First-principles data

LaPdP (P6_3/mmc, hexagonal) | r2SCAN | spectral reflectance R(λ) at 450 nm 40 % | spectral reflectance R(λ) at 550 nm 46 % | spectral reflectance R(λ) at 633 nm 50 % | spectral reflectance R(λ) at 650 nm 50 %
orthorhombic zinc silicon nitride(0 1 0) slab, N termination above ZnSi, from the bulk band edges | HSE06 | surface electron affinity (EA) 2.24 eV
AgNiO(AsO4) (P-1, triclinic) | r²SCAN+U | C24 18.5 GPa | C25 9.3 GPa | C26 -28.6 GPa | C34 16.1 GPa | C35 21.0 GPa | C36 1.2 GPa
CaMoF5 (P2_1/c, monoclinic) | r²SCAN+U | CBM effective mass 1.50 m_0
AgCuHgGeS4 (I-4, tetragonal), substitutional vanadium on the copper site | r²SCAN with HSE06 band edges (remark: further charges may be stable) | ZPL position for hole capture by a center of charge +1 0.84 eV | reorganization energy for hole capture by the q = +1 defect 0.32 eV | mean phonon energy ħω for hole capture at q = +1 27 meV | S (Huang–Rhys, lower bound) for h⁺ capture at q = +1 12.0 | ΔE_b (classical, nonradiative hole capture, q = +1) 0.21 eV | vertical emission energy for radiative hole capture by the +1 state 0.52 eV
Fe2TcBr8 (C2/m, monoclinic) | r²SCAN+U+rVV10 | theoretical band-gap energy 1.22 eV
SnAsS3 (C2/m) | LDA | average volume per atom 22.3 Å³/atom
BaCu2GeS4 (P3_121, trigonal) | HSE06 | theoretical band-gap energy 2.41 eV; vs experiment: band gap = 2.49 eV (UV-vis diffuse reflectance)
SrLaAsSe (R3m), Sr 3d5/2 core level | HSE06 | BE relative to the VBM 131.45 eV
AuSn4InSb4 (P2, monoclinic), -1% [001] uniaxial strain | PBEsol | a 6.606 Å | cell length b 6.550 Å | cell length c 6.571 Å | density 8.024 g cm⁻³ | average nearest-neighbor distance ⟨d_NN⟩ 2.916 Å | minimum first-shell distance around Sb 2.917 Å
MgZn4O5 (I-4m2, tetragonal) | MACE-MPA-0 (machine-learned potential) | wavenumber of the lowest-lying optical phonon at the Brillouin zone centre (negative if imaginary) 88.70 1/cm
nickel thiophosphate (C2/m, monoclinic) | PBE0 (remark: in its own antiferromagnetic order) | magnetization M 0.00 μB/atom
ZrAu(0 1 0) slab (Cmcm, orthorhombic) | r²SCAN+rVV10 | specific surface energy 1.73 J/m²
Pb2ZrTiO6 (I4mm) | HSE06 | optical dielectric constant 5.59 | refractive index 2.36 | birefringence 0.038 | sub-bandgap reflectance 0.164 | electronic polarisability 19.6 Å³ per formula unit; vs experiment: PbZr0.5Ti0.5O3 (alloy, P4mm): refractive index = 2.54 (film, ellipsometry at 633 nm); PbZr0.5Ti0.5O3 (perovskite, P4mm): electronic permittivity = 5.64 (film, spectroscopic ellipsometry)
C12H24MnN10O10 (P-1) | HSE06 | theoretical band-gap energy 3.82 eV
IrNiGe (P4/nmm) | r²SCAN+rVV10 | formation enthalpy -0.15 eV per atom
Cd3TeS2 (Fdd2), Tb on Cd's site, site 16b at 0.0 0.24 0, in the growth that favours it most | r²SCAN+rVV10 with HSE06 band edges | E_form (E_F at midgap) 0.74 eV
Rb5I4Cl (Immm, orthorhombic) | r²SCAN shifted to the HSE06 gap with spin–orbit coupling | direct absorption onset at α = 1 μm⁻¹ 4.69 eV | theoretical onset energy in excess of the band gap E_g 0.08 eV | direct absorption onset at α = 10 μm⁻¹ 5.67 eV | direct contribution to the absorption coefficient at 589 nm 0.00 per μm | ideal solar conversion efficiency of a 0.5 micron thick PV cell without phonon-assisted absorption 0.0 %
hafnium dioxide (Pca2_1, orthorhombic), strontium–strontium complex (Sr_Hf–Sr_Hf) | r2SCAN (remark: the host may rearrange around Sr_Hf–Sr_Hf(+2)) | metastable E(+1/+2) - E_VBM 0.07 eV
AgGe3Te4 (Pm, monoclinic) | r²SCAN+rVV10 | C55 23.9 GPa | C66 24.0 GPa | C25 11.6 GPa | C35 6.0 GPa
alpha-praseodymium metaborate | r2SCAN | 1D u_rms(Pr) at 0 K 0.031 Å | 1D u_rms(B) at 0 K 0.051 Å | 1D u_rms(O) at 0 K 0.056 Å
GaNb3O9(1 1 0) slab (Pmc2_1, orthorhombic), 2 O termination above Ga and O | r2SCAN | specific surface energy 0.80 J/m²
TbUSe4 (C2/m, monoclinic) | r²SCAN+rVV10 | formation enthalpy -1.63 eV per atom
Pd3Au(1 0 0) slab (I4/mmm, tetragonal), t_film = 5.9 Å | HSE06 | theoretical band-gap energy 0.00 eV